LaY$_5$Mg$_6$ (#65) by r²SCAN => magnetization 0.006 T, spin polarization at E$_F$ -1 %
YFeNi$_4$ (#187) by r²SCAN => magnetization 0.63 T, spin polarization at E$_F$ -54 %; vs experiment: YFeNi4 (alloy, P6/mmm): saturation moment per atom 0.6667 μB (4 K, magnetometry up to 21 kOe)
CsCaTiBr6 (C2) by r2SCAN+U+rVV10 => magnetization 0.034 T
CaLa$_2$Ni$_9$ (#166) by r²SCAN => magnetization 0.12 T, spin polarization at E$_F$ -50 %
Cs$_3$NpCl$_8$ (#9) by r2SCAN+U => magnetization 0.056 T
V$_2$CrRu (#123) by r²SCAN => magnetization 0.004 T, spin polarization at E$_F$ 64 %
Mn(PO4)F (P-1) by r2SCAN+U => magnetization 0.45 T
orthorhombic perovskite CaRuO$_3$ by r²SCAN => magnetization 0.41 T, spin polarization at E$_F$ -100 %
Mn$_3$Pd$_4$Ge (#139) by r²SCAN => magnetization 0.45 T, spin polarization at E$_F$ -20 %
Y$_2$ScAl$_2$ (#71) by r²SCAN => magnetization 0.096 T, spin polarization at E$_F$ 56 %
RbCrGeS3 (P21/m) by r²SCAN => magnetization 0.24 T
Li$_2$SrPaBr$_8$ (#2) by r2SCAN+rVV10 => magnetization 0.030 T
Ni$_7$PdPt$_3$ (#1) by r²SCAN => magnetization 0.61 T, spin polarization at E$_F$ -73 %
Ba$_2$Sr$_6$Mg (#187) by r²SCAN => magnetization 0.024 T, spin polarization at E$_F$ 2 %
RePOCl8 (Pnma) by r2SCAN+rVV10 => magnetization 0.086 T
Y$_6$CoSn$_2$ (#44) by r²SCAN => magnetization 0.10 T, spin polarization at E$_F$ 65 %